DFT results

According to r²SCAN+D3(BJ), LaAl2LuO6 (P3m1, no. 156) (remark: without LO-TO splitting) has a maximum zone-center phonon frequency (no LO-TO splitting) of 869 cm⁻¹.

According to PBEsol, K2PtSe2 (Cmc21) (remark: without LO-TO splitting) has a maximum zone-center phonon frequency (no LO-TO splitting) of 222 cm⁻¹.

According to r²SCAN+D3(BJ)-ATM, wurtzite GaP (P6_3mc, no. 186) (-0.75% biaxial strain in the (10-10) plane) (remark: without LO-TO splitting) has a maximum zone-center phonon frequency (no LO-TO splitting) of 387 cm⁻¹. As measured, unstrained GaP (zincblende, F-43m) has a highest zone-centre phonon of 365 cm⁻¹ (quoted experimental phonon frequency).

According to PET-OMAD-S (machine-learned potential), Rb2LiIrI6 (P-3m1, no. 164) (remark: without LO-TO splitting) has a maximum zone-center phonon frequency (no LO-TO splitting) of 233 cm⁻¹.

At the r²SCAN+D3(BJ) level, HfTeH2 (R-3m, no. 166) (remark: without LO-TO splitting) shows a maximum zone-center phonon frequency (no LO-TO splitting) of 1295 cm⁻¹.

At the optPBE-vdW level, LiSeAsTe (Cm, no. 8) (remark: without LO-TO splitting) shows a maximum zone-center phonon frequency (no LO-TO splitting) of 285 cm⁻¹.

At the PBEsol level, BaMgCu2P2 (P-3m1, no. 164) (+1% biaxial strain in the (11-20) plane) (remark: without LO-TO splitting) shows a maximum zone-center phonon frequency (no LO-TO splitting) of 280 cm⁻¹.

According to r²SCAN, Ca2LuRuO6 (P2_1/c, no. 14) (remark: without LO-TO splitting) has a maximum zone-center phonon frequency (no LO-TO splitting) of 743 cm⁻¹.

According to r²SCAN+rVV10, CsH (Cmcm, no. 63) (remark: without LO-TO splitting) has a maximum zone-center phonon frequency (no LO-TO splitting) of 535 cm⁻¹.

At the r²SCAN level, Pb2UO2(PO4)2 (P-1) (remark: without LO-TO splitting) shows a maximum zone-center phonon frequency (no LO-TO splitting) of 1077 cm⁻¹.

According to AM05, Mg3HgTe4 (P-43m, no. 215) (-1.5% uniaxial strain along [001]) (remark: without LO-TO splitting) has a maximum zone-center phonon frequency (no LO-TO splitting) of 278 cm⁻¹.

According to r²SCAN+rVV10, SrCuSb (P6_3/mmc, no. 194) (remark: without LO-TO splitting) has a maximum zone-center phonon frequency (no LO-TO splitting) of 188 cm⁻¹.